First-principles data

| Formula | Symmetry | System | Method | Result | experimental value |
|---|---|---|---|---|---|
| KSc(SeO3)2 | P63mc | - | hybrid DFT (HSE06) | calculated E_g^dir 5.82 eV; calculated energy gap including spin-orbit interaction 5.82 eV | KSc(SeO3)2 (Pnma): optical gap = 5.4 eV (298 K, UV-vis diffuse reflectance) |
| Ag2GeTeO6 | R3 | - | hybrid DFT (HSE06) | calculated E_g^dir 2.11 eV; calculated energy gap including spin-orbit interaction 2.06 eV; calculated density 6.54 g/cc; E_hull (compound itself excluded from the hull) -19 meV/atom | - |
| Cs2F6Tl2Zn | C2/m | - | hybrid DFT (HSE06) | calculated E_g^dir 5.06 eV; calculated energy gap including spin-orbit interaction 4.61 eV; calculated spin-orbit-corrected direct band-gap energy 4.91 eV | - |
| Al2In2SnTe4 | P-4 | - | r²SCAN+rVV10 | calculated E_g^dir 1.42 eV | - |
| AlFeO6Sr2 | Fm-3m | - | hybrid DFT (HSE06) | calculated E_g^dir 0.95 eV | - |
| CdCs2SnTe4 | I-42m | - | hybrid DFT (HSE06) | calculated E_g^dir 2.14 eV | - |
| BiNaSe2 | I4_1/amd | - | r²SCAN+rVV10 | calculated E_g^dir 0.88 eV | - |
| Li2SrPbBr6 | R3 | - | hybrid DFT (HSE06) | calculated E_g^dir 4.52 eV; calculated energy gap including spin-orbit interaction 3.77 eV; calculated spin-orbit-corrected direct band-gap energy 3.95 eV | - |
| NbO6V2 | P1 | - | hybrid DFT (HSE06) | calculated E_g^dir 2.44 eV | - |
| ordered NaI0.2Cl0.8 | I4/m | - | hybrid DFT (HSE06) | calculated E_g^dir 5.74 eV; calculated energy gap including spin-orbit interaction 5.49 eV; calculated spin-orbit-corrected direct band-gap energy 5.49 eV | - |
| Pb3O4 | P42/mbc | on the r2SCAN structure | r²SCAN0 | calculated E_g^dir 3.08 eV | - |
| C10H4O4Pb | P-1 | - | r²SCAN+rVV10 | calculated E_g^dir 3.14 eV; calculated energy gap including spin-orbit interaction 3.05 eV | - |
| NaO10Te4Y | P4_2/nbc | - | PBE0 | calculated E_g^dir 5.28 eV | - |
| OsRuSiTi | F-43m | - | hybrid DFT (HSE06) | calculated E_g^dir 1.58 eV; calculated energy gap including spin-orbit interaction 0.67 eV; calculated spin-orbit-corrected direct band-gap energy 1.53 eV | - |
| La2O6PuRb3 | C2/m | - | r²SCAN+U | calculated E_g^dir 1.51 eV; calculated energy gap including spin-orbit interaction 1.25 eV | - |
| Ge5MgO14Sr3 | P321 | - | hybrid DFT (HSE06) | calculated E_g^dir 4.92 eV; calculated energy gap including spin-orbit interaction 4.84 eV | - |